Simulation summary

NpK3Cl7 in Cm
functional: r2SCAN+rVV10
density-of-states mass of conduction electrons: 21 m0
effective density of states in the conduction band at 300 K: 2.4e+21 cm^-3
energy separation to the next conduction band of the same spin: 0.00 eV
energy distance to the bottom of the conduction band of opposite spin: 0.75 eV
density-of-states mass m_d* for holes: 17 m0
N_V (300 K): 1.7e+21 cm^-3

NiMnSc6 in Imm2
functional: r²SCAN
site magnetic moment (max.): 4.06 μB
magnetisation μ_0M: 0.17 T
absolute spin polarisation at the Fermi level: 16 %
min(E_non-FM) − E_FM: 16 meV per magnetic atom

rhombohedral InGaZnO4(11-20)/hexagonal Li3As(0001) interface
functional: r2SCAN+rVV10 with HSE06 band edges
valence-band edge of the film above that of the substrate: -2.47 eV
conduction-band edge of the film above that of the substrate: -0.56 eV

ordered GeSe0.2S0.8 in C2/m, p-type transport
functional: r2SCAN+SOC
remark: The undoped crystal's own electrons and holes change the coefficient by 10 μV/K or more up to 10¹⁸ per cm³ at 300 K, up to 10¹⁹ at 600 K and up to 10¹⁹ at 900 K, and the second set's often at heavier doping and lower temperature too. Those values hang on the gap, and on giving electrons and holes the same relaxation time. r2SCAN usually makes a gap too narrow. HSE06 gives these bands a gap of 0.14 eV
thermopower at 300 K for a doping level of 1e+18 cm⁻³: 86 uV/K
thermopower at 300 K for a doping level of 1e+19 cm⁻³: 86 uV/K
thermopower at 300 K for a doping level of 1e+20 cm⁻³: 37 uV/K

NbLuO4 in P2/c, oxygen monovacancy (V_O), Wyckoff position 4g (0.26, 0.44, 0.98)
functional: r2SCAN with HSE06 band edges
remark: further charges may be stable
ε(+2/+1) − E_v: 3.56 eV
E_c − ε(+2/+1): 1.41 eV
ε(+1/0) − E_v: 3.65 eV
E_c − ε(+1/0): 1.32 eV

AgAuSr2 in P4/mmm
functional: TM
near-Fermi-level density of states (DOS, window half-width ≈ 0.2 eV): 0.725 states/eV per atom
Fermi-surface average of v_F: 5.218 10⁵ m/s

SnNpCl6 in R-3
functional: r2SCAN+rVV10
N_V (300 K): 4.2e+19 cm^-3
valence-band separation E_v1 − E_v2 within the VBM spin channel: 0.40 eV
E_VBM − E_VBM(opposite spin): 0.29 eV

Ni2CoAl4 in R-3m
functional: LDA
near-Fermi-level density of states (DOS, window half-width ≈ 0.2 eV): 0.749 states/eV per atom

Ir6MnV in P4/mmm
functional: r²SCAN
unscreened Drude ħω_p: 5.44 eV
minimum unscreened plasma energy over polarizations: 5.10 eV
plasmonic FOM (−Re ε/Im ε) at 633 nm: 0.04
solar absorptance of an opaque sample: 30 %
light transmittance τ_v of a 10 nm layer: 8 %
energy width ΔE of the hyperbolic window: 0.00 eV

TaZn2N3 in Cmc2_1
functional: r2SCAN+rVV10
net magnetization: 0.00 μB per atom

MgMn2Fe2(PO4)4 in Pm
functional: r2SCAN+U
density-of-states mass of conduction electrons: 3.1 m0
effective density of states in the conduction band at 300 K: 1.3e+20 cm^-3
energy separation to the next conduction band of the same spin: 0.44 eV
hole effective mass m_h*: 7.9 m0
density-of-states mass m_d* for holes: 8.3 m0
N_V (300 K): 6e+20 cm^-3

Ba2N2I in C2/c
functional: r2SCAN+rVV10
electric field gradient V_zz at Ba: 4.20 ×10²¹ V/m²
quadrupole asymmetry parameter for barium: 0.90
magnitude of the Ba quadrupole coupling constant: 24.0 MHz
highest ν_NQR(Ba): 13.5 MHz
electric field gradient V_zz at N: -4.74 ×10²¹ V/m²
quadrupole asymmetry parameter for nitrogen: 0.52

C10H12ClNO in P-1
functional: r2SCAN+rVV10
minimum hydrogen–nitrogen bond distance d_min: 1.02 angstrom
minimum carbon–hydrogen bond distance d_min: 1.08 angstrom
minimum carbon–oxygen bond distance d_min: 1.23 angstrom
d_NN(C–C): 1.38 angstrom
minimum carbon–chlorine bond distance d_min: 1.78 angstrom

CuTiBa2N in P4/mmm
functional: LDA
remark: doubtful: it includes the strain energy of another functional's geometry
heat of formation: -0.30 eV per atom

TiWO4 in I4_1md, (110) slab, 7.1 Å thick layer
functional: PET-OMAD-S (machine-learned potential)
surface formation energy: 1.08 J m-2

YInO2 in P6_3/mmc
functional: LDA
frequency of the lowest Γ-point optical mode (negative values denote imaginary frequencies): 38.91 cm^-1

TaSe2S in Cmcm
functional: r2SCAN+rVV10
V/N: 20.8 Å^3/atom

GaCd2AgS4 in I-42m
functional: r²SCAN
rms atomic displacement of silver per Cartesian direction at 0 K: 0.055 angstrom
rms atomic displacement of cadmium per Cartesian direction at 0 K: 0.047 angstrom
rms atomic displacement of gallium per Cartesian direction at 0 K: 0.044 angstrom
rms atomic displacement of sulfur per Cartesian direction at 0 K: 0.053 angstrom

Zn2MgGe3As6 in C2
functional: GGA-PBEsol
heat of formation: -0.12 eV per atom

InAu2Ca in P6_3/mmc
functional: r²SCAN
heat of formation: -0.68 eV per atom

Ac2LaRb3Te6 in C2/m
functional: r2SCAN shifted to the HSE06 gap+SOC
theoretical absorption threshold measured from the band-gap energy: 0.44 eV
direct optical absorption onset E_onset at 10 μm⁻¹: 2.85 eV
589 nm absorption coefficient due to k-conserving transitions: 0.00 per μm
theoretical maximum power conversion efficiency of a 0.5 μm thick solar cell from direct absorption: 8.3 %

CrMnGeF6 in Cc
functional: r2SCAN+U
elastic stiffness constant C46: 6.3 GPa

Si, germanium–chlorine defect pair (Ge_Si–Cl_i)
functional: HSE
binding energy E_b for p-type limit, E_F = E_v (energy cost of separating the pair): -0.02 eV
binding energy E_b for E_F = E_v + E_g/2 (energy cost of separating the pair): -0.02 eV
binding energy E_b for n-type limit, E_F = E_c (energy cost of separating the pair): -0.03 eV
binding energy E_b for neutral pair from neutral constituents (energy cost of separating the pair): -0.03 eV

Al3AuCa3Si2 in P-62m
functional: r²SCAN
bulk elastic modulus: 74 GPa

K4ZnP2 in R-3m
functional: r2SCAN+rVV10
elastic stiffness constant C11: 35.0 GPa
elastic stiffness constant C12: 12.0 GPa
elastic stiffness constant C13: 8.6 GPa
elastic stiffness constant C33: 47.7 GPa
elastic stiffness constant C44: 4.9 GPa
elastic stiffness constant C14: -0.5 GPa

Ca2Zn3Ga in Cm
functional: r²SCAN
ω_p: 4.2 eV
Fermi-surface rms of the electron group velocity: 0.62 ×10⁶ m/s
density of states at the Fermi level for both spins: 0.36 per eV per atom
electron–phonon mass-enhancement parameter λ: 0.34
transport EPC parameter: 0.35
energy below which phonons contribute 50% of the transport coupling constant λ_tr: 14 meV

Sn2Mn in I4/mcm, (110) plane strained biaxially by +1.2%
functional: GGA-PBEsol
near-Fermi-level density of states (DOS, window half-width ≈ 0.2 eV): 0.551 states/eV per atom
spin polarisation of the electronic states near the Fermi level: -29.48 %
max. atomic spin moment m_s: 2.325 μB
strain-induced change in total energy: 3.200 meV per atom
average of the two in-plane principal stresses (tension taken as positive): 2.425 GPa
lab value: unstrained Sn2Mn (I4/mcm): ordered moment 2.33 μB (for Mn, neutron diffraction)

monoclinic NdCuS2(110) on a rhombohedral SrCN2(01-12) substrate
functional: r2SCAN+rVV10
work of separation W_sep: 0.75 J m-2
shortest interatomic distance across the interface: 2.59 angstrom
interface dipole Δ: 0.98 eV

Al2SnB2O6F2 in I4_1/amd
functional: r2SCAN with HSE06 band edges
p-type doping limit above the VBM: 0.98 eV
n-type doping limit below the CBM: 1.36 eV

CuPdAsO in P4/nmm
functional: r²SCAN
heat of formation: -0.34 eV per atom

Cr2WV in P4/mmm
functional: r²SCAN
Fermi-level DOS including spin-orbit effects: 0.52 per eV per atom
SOC-corrected cohesive energy: 4.74 eV per atom

ZrPdBaS3 in P2_1/m
functional: r²SCAN
electric field gradient V_zz at Ba: -7.27 ×10²¹ V/m²
quadrupole asymmetry parameter for barium: 0.05
magnitude of the Ba quadrupole coupling constant: 41.5 MHz
highest ν_NQR(Ba): 20.8 MHz
electric field gradient V_zz at Zr: -6.28 ×10²¹ V/m²
quadrupole asymmetry parameter for zirconium: 0.69